r2SCAN predicts that Cd2(SeO3)F2 in Pnma (at a temperature of 300 K) has a median mean free path of heat carriers of 26 nm, a median group velocity vg of the heat carriers of 1.9 km/s and a median lifetime of heat-carrying phonons of 12 ps. PET-OMat-S (machine-learned potential) predicts that ordered EuAg3Al0.5Ga1.5 in P-6m2 has a bulk elastic modulus of 63 GPa. HSE06 gives MgBeSi2P4 in I-4 a computed direct gap Eg^dir of 1.96 eV. r2SCAN gives V2Sb in I4/mmm a zz component of the Sb electric-field-gradient tensor in its principal axis system of -9.69 ×10²¹ V/m², an asymmetry parameter η of the Sb EFG tensor of 0.00, a size of the Sb NMR quadrupolar coupling CQ of 127 MHz and a frequency of the uppermost Sb NQR line of 38.2 MHz. HSE06 gives Sr3InO in Pm-3m (+1% biaxial strain in the (001) plane) a lowest zone-center optical phonon frequency (negative if imaginary) of 80.02 cm⁻¹. HISS predicts that CsMgSbBr6 in P312 (at p = 6 GPa) has an average volume per atom of 30.4 Å³/atom. r2SCAN predicts that Sc4Ru5In in P4/mmm has a number of electrons in occupied 3d states per Sc atom of 1.8, a mean energy of the filled scandium 3d states measured from the Fermi level of -1.76 eV, a number of electrons in occupied 4d states per Ru atom of 7.6, a mean energy of the filled ruthenium 4d states measured from the Fermi level of -1.60 eV, a number of electrons in occupied 5s states per In atom of 1.0 and a mean energy of the filled indium 5s states measured from the Fermi level of -6.20 eV. r2SCAN predicts that ordered Sn1.5Si1.5Pb in P3m1 (at p = 2 GPa) has an a-axis lattice constant of 4.350 Å, a lattice constant c of 14.35 Å, a crystal density of 6.037 g/cc, an average nearest-neighbor distance ⟨dNN⟩ of 2.608 Å, a d_min(Pb–first shell) of 2.660 Å and a distance from Pb to its farthest first-shell neighbor of 2.890 Å. HSE06 gives ordered Mg0.5Zn0.5S0.5Se0.5 in P63mc an a-axis lattice constant of 4.028 Å, a lattice constant c of 13.04 Å, a crystal density of 3.638 g/cc, an average nearest-neighbor distance ⟨dNN⟩ of 2.404 Å and a shortest interatomic contact of 2.352 Å. r2SCAN gives Na2SiS3 in C2/m (remark: doubtful) a harmonic average of the effective mass of holes over crystal directions of 1.538 m₀. PBEsol predicts that RhIn3 in P42/mnm (at p = 4 GPa) has an average volume per atom of 20.9 Å³/atom. PBEsol gives ScZn2BiO6 in R3 (remark: doubtful) a one-third of the trace of the high-frequency dielectric tensor of 5.798 and a directionally averaged long-wavelength refractive index of 2.408. HSE06 predicts that Cd5Zn in P-6m2 has a formation energy of 0.02 eV atom⁻¹. r2SCAN gives Pd6CuAg2 in Fmmm a ρλ product along the least favorable axis of 12.3 ×10⁻¹⁶ Ω m². r2SCAN+U predicts that V5(PO4)2(P2O7)2 in P21/c has a spontaneous magnetization of 0.083 T and a Fermi-level spin polarization of 100 %. HSE06 gives diffusion of the Sc_Al-V_Al complex in θ-aluminium oxide (triply negative) an E_mig along [0 1 0] of 2.53 eV and a highest transition state energy for dopant hopping of 1.83 eV. r2SCAN+rVV10 gives SrGdCuTeSe2 in Cmcm a zz component of the Te electric-field-gradient tensor in its principal axis system of -10.8 ×10²¹ V/m², an asymmetry parameter η of the Te EFG tensor of 0.08, a zz component of the Se electric-field-gradient tensor in its principal axis system of 9.67 ×10²¹ V/m² and an asymmetry parameter η of the Se EFG tensor of 0.19. r2SCAN gives MgMnCr4Se8 in F-43m (at a temperature of 600 K) a frequency ω at which the normalized cumulative κL of 100 nm grains reaches 50% of 55 cm⁻¹ and a frequency ω at which the normalized cumulative κL of 100 nm grains reaches 90% of 117 cm⁻¹. r2SCAN predicts that MgSn2O3 in Pnma (at a temperature of 300 K) has a frequency ω at which the normalized cumulative κL of 100 nm grains reaches 50% of 67 cm⁻¹ and a frequency ω at which the normalized cumulative κL of 100 nm grains reaches 90% of 140 cm⁻¹. r2SCAN gives PdPtAl2 in P21 a ρλ product along the least favorable axis of 29.7 ×10⁻¹⁶ Ω m². r2SCAN+U predicts that MnCrO4 (manganese(II) chromate) in Cmcm has a m*_DOS (electrons) of 0.60 m₀, an effective density of states in the conduction band at 300 K of 1.2e+19 cm⁻³, a gap to the next-higher conduction band in the same spin channel of 0.36 eV, an energy separation to the opposite-spin conduction band minimum of 0.57 eV, an effective hole mass of 2.2 m₀ and a hole density-of-states effective mass of 1.4 m₀. r2SCAN+U+rVV10 predicts that CoMn2O6 in P-31m has a Bader partial charge averaged over Co sites of 1.68 e, a Bader partial charge averaged over Mn sites of 2.00 e and a Bader partial charge averaged over O sites of -0.94 e. HSE06 predicts that N on O's site next to Zr on Sc's site in cubic Sc2O3 in Ia-3 has a transition level ε(-2/0) measured from the VBM of 5.48 eV and a transition level ε(-2/0) measured down from the CBM of 0.22 eV. PBEsol gives ZnSnO3 in C2/m (remark: doubtful) a harmonic average of the effective mass of holes over crystal directions of 2.858 m₀. LDA (VWN) gives Ru6PtNi2 in P-3m1 (at p = 6 GPa) a N(E) within ~0.2 eV of EF of 1.254 states/eV per atom. In experiments on unstrained GaS (3-layer polytype, R3m), a = 3.601, c = 23.38 Å (powder, X-ray diffraction). In experiments on unstrained GaS (P63/mmc), the density is 3.86 g/cm³ (298 K). r2SCAN+D3(BJ) predicts that GaS (gallium monosulfide) in R3m (ε_biax = -1.5% in the (0001) plane) has an a-axis lattice constant of 3.523 Å, a lattice constant c of 23.39 Å, a crystal density of 4.034 g/cc, an average nearest-neighbor distance ⟨dNN⟩ of 2.310 Å, a d_min(Ga–first shell) of 2.310 Å and a distance from Ga to its farthest first-shell neighbor of 2.433 Å. r2SCAN + SOC predicts that electrons in Ta2W2O11 in R-3m has a Seebeck coefficient S at T = 600 K and doping concentration 1e+18 cm⁻³ of -566 uV/K, a Seebeck coefficient S at T = 600 K and doping concentration 1e+19 cm⁻³ of -370 uV/K, a Seebeck coefficient S at T = 600 K and doping concentration 1e+20 cm⁻³ of -187 uV/K and a Seebeck coefficient S at T = 600 K and doping concentration 1e+21 cm⁻³ of -86 uV/K. r2SCAN+rVV10 predicts that HfW2O8 (hafnium tungstate) in P-3m1 has a χ (monolayer) of 4.96 eV, a geometric thickness of one layer (without vdW radii) of 6.93 Å, a layer strain upon isolation from the bulk of -0.2 %, a bulk interlayer spacing of 5.62 Å and a shortest interlayer contact distance d_min of 3.12 Å. r2SCAN predicts that Mn3Pd20P6 in Fm-3m has a formation energy of -0.52 eV atom⁻¹. r2SCAN+U gives Mg4MnO5 in C2/m (at 600 K) a cubic force at classical thermal amplitudes (% of harmonic) of 18, a percentage contribution of four-phonon processes to the scattering of heat-carrying phonons of 13 and a percentage contribution of tunneling to thermal conductivity of 12. r2SCAN predicts that Mn6Ni16P7 in Fm-3m has an unscreened Drude plasma energy of 1.36 eV, a ħω of the lowest plasmon of 20.98 eV, a total solar absorptance of an opaque surface of 43 %, a visible transmittance T_vis at a film thickness of 10 nm of 23 % and an interband ε2 averaged over 800–2500 nm of 48. r2SCAN+rVV10 gives Cs3Fe2S4 in Pnma (at a temperature of 300 K) a lattice contribution to the thermal conductivity of 0.58 W m⁻¹ K⁻¹, a lattice thermal conductivity κl in the absence of isotopic disorder of 0.59 W m⁻¹ K⁻¹, a phonon thermal conductivity κph in grains of size 100 nm of 0.52 W m⁻¹ K⁻¹, a phononic thermal diffusivity of 0.44 mm²/s, a constant-volume volumetric heat capacity ρc_v of 1.31 MJ/(m³ K) and a mode-heat-capacity-weighted average anharmonic linewidth as a percentage of frequency of 3.3.